Computed values

Calculations on HfSe₆Te₂Zr₃ (P3m1) with HSE06+D3(BJ) yield a computed energy gap of 0.00 eV.
Calculations on Fe₄H₃O₁₅P₃ (C2/c) with HSE06 hybrid DFT yield a computed energy gap of 3.68 eV.
With HSE06 hybrid DFT, we obtain for O₁₂Sc₂Se₄Zn (Pc) a computed energy gap of 5.67 eV.
Calculations on AsCs₂O₆SbSr₂ (P3̄) with G0W0 with spin-orbit coupling yield a computed energy gap of 5.30 eV.
With WC, we obtain for MgRu₂Ta (Fm3̄m) a computed energy gap of 0.00 eV.
With HSE06 hybrid DFT, we obtain for Bi₂O₂S (Pnnm) a computed energy gap of 1.57 eV.
Calculations on a (100)-oriented surface of Al₅Mn₂Sc (I4/mmm) (9.8 Å film) with HSE06 hybrid DFT yield a computed energy gap of 0.00 eV.
Calculations on MgHfZr2N (P4/mmm) with r2SCAN meta-GGA yield a computed energy gap of 0.00 eV.
With r2SCAN+U, we obtain for FeLiO₁₀Se₄ (Pnc2) a computed energy gap of 2.09 eV.
Calculations on Cl₈PbTl₂ (C2/m) with HSE06 hybrid DFT yield a computed energy gap of 2.89 eV.
When unstrained SZn (phase not stated) is measured, the band gap is 3.66 eV (300 K). With r2SCAN meta-GGA, we obtain for SZn (P3m1) (+2% biaxial strain in the (11-20) plane) a computed energy gap of 2.47 eV.
In experiments on Al2GaN3 (alloy, P63mc), the band gap is 4.87 eV (film, optical transmittance and reflectance). Calculations on Al₂GaN₃ (Cm) with G0W0 with spin-orbit coupling yield a computed energy gap of 5.23 eV.